- Y₂MgZn₂ (P4/mbm): r2SCAN shear modulus 31.5 GPa, Young's modulus 80.7 GPa, Poisson ratio 0.28, density 4.75 g/cm³, hydrostatic bulk modulus 60.9 GPa, universal anisotropy index 1.5
- WMo₂Te₆ (P3m1): r2SCAN + spin-orbit coupling (remark: The undoped crystal's own electrons and holes change the coefficient by 10 μV/K or more up to 10¹⁸ per cm³ at 600 K and up to 10¹⁹ at 900 K, and the second set's often at heavier doping and lower temperature too. Those values hang on the gap, and on giving electrons and holes the same relaxation time. r2SCAN usually makes a gap too narrow. HSE06 gives these bands a gap of 0.87 eV) undoped conductivity over relaxation time (a, 600 K) 0.014 ×10¹⁸ per Ω m s, undoped conductivity over relaxation time (a, 900 K) 0.21 ×10¹⁸ per Ω m s
- Hg₂CrPaO₆ (R-3): r2SCAN+U mean Bader charge (Hg) 1.02 e, mean Bader charge (Cr) 1.93 e, mean Bader charge (Pa) 2.94 e, mean Bader charge (O) -1.15 e
- Cs5SbS4Br2 (Amm2): r2SCAN+rVV10 electron mass (along c) 1.4 m_e, electron mass (along b) 1.9 m_e, electron mass (along a) 14 m_e
- SrSn4 (Cmcm): r2SCAN reflectance (450 nm) 71 %, reflectance (550 nm) 75 %, reflectance (633 nm) 77 %, reflectance (650 nm) 77 %
- alpha-Mg₂V₂O₇ (P2₁/c): r2SCAN mean Bader basin volume (Mg) 4.7 Å³, mean Bader basin volume (V) 7.5 Å³, mean Bader basin volume (O) 14.9 Å³
- Mg₄AuSn (Pnma): r2SCAN mean Bader basin volume (Mg) 7.5 Å³, mean Bader basin volume (Au) 47.9 Å³, mean Bader basin volume (Sn) 49.1 Å³
- MgHTe (C2/m): r2SCAN+rVV10 volume 25.7 Å³/atom
- ZnCoTeO₆ (P-31c), 600 K: r2SCAN+U frequency below which heat is carried (50%) 73 cm-1, frequency below which heat is carried (90%) 264 cm-1
- a-Al₀.₅₉Si₀.₂₃Y₀.₁₈O₁.₆₁₅: a learned potential density 3.226 g/cm³, number density 79.083 atoms/nm³, mean coordination of the cations 4.683
- Sc4AuGa3 (Pmm2): r2SCAN volume 19.8 Å³/atom
- In₅PAsSb₃ (R3m): LDA energy of formation -0.09 eV/atom
- kurgantaite (SrCaB₅O₉Cl·H₂O), 300 K: r2SCAN cubic forces at classical thermal displacements percent of harmonic 12, four phonon percent of heat carrying phonons scattering 20
- scheelite-type KTcO₄ (I4₁/a), oxygen vacancy (V_{O}): r2SCAN with HSE06 band edges (remark: further charges may be stable) unpaired electrons (charge +2) 0.00, unpaired electrons (charge +1) 1, unpaired electrons (charge 0) 0.00
- NiPtZn₆ (Fmmm): r2SCAN width of hyperbolic range 0.00 eV, mean interband ε2 from 800 to 2500 nm 36
- α-LaB₃O₆: r2SCAN density 4.20 g/cm³, energy above competing phases 7 meV/atom, cohesive energy 6.93 eV/atom; vs experimental value: density = 4.2 g/cm³ (single crystal, X-ray density, X-ray diffraction)
- LaGdO₂I₂ (P4mm): r2SCAN+rVV10 hole mass (in the ab plane) 0.71 m_e, hole mass (along c) 2.0 m_e
- Cs₃PdCl₅ (P4/mbm): r2SCAN+rVV10 shifted to the HSE06 gap refractive index at long wavelengths 1.72, electronic permittivity 2.96, refractive index at 589 nm 1.76, birefringence at long wavelengths 0.055, birefringence at 589 nm 0.064, Abbe number 27
- Cu3V2O8 (P21/c), Se substituting for O (site 2 of 4), 1 in 16: r2SCAN (remark: not the ground state) computed widest gap near the Fermi level 0.446 eV, computed gap between filled and empty levels 0.357 eV; vs experimental value: undoped Cu3V2O8 (P-1): band gap = 2.18 eV (powder, diffuse reflectance)
- Ni₅Si₂ (Cccm): r2SCAN unscreened plasma energy of free electrons 2.99 eV, least unscreened plasma energy over polarisations 2.34 eV, lowest plasmon 19.68 eV, plasmonic quality −ε1/ε2 at 633 nm 0.18, sunlight absorbed by an opaque piece 39 %, daylight through a 10 nm film 25 %
- SrRuN₃ (P2/m), 300 K: r2SCAN frequency below which heat is carried (50%) 57 cm-1, frequency below which heat is carried (90%) 158 cm-1
- BaPb2(BO3)2 (P-3): r2SCAN+rVV10 energy above hull 44 meV/atom, cohesive energy 5.76 eV/atom, density 5.62 g/cm³, formation energy with spin-orbit coupling -2.254 eV/atom
- MnCoSi₂ (P2₁): PBEsol energy of formation -0.60 eV/atom
- CaHf4Mo4Sn3B12 (P-3m1): PBEsol net moment 0.00 μB/atom